Calculated properties

Within SCAN, marcasite-type iron diselenide is found to have a heat of formation of -0.38 eV atom⁻¹. In the lab, it shows a formation enthalpy of -108.7 kJ/mol (powder, 298.15 K, assessed thermochemical data).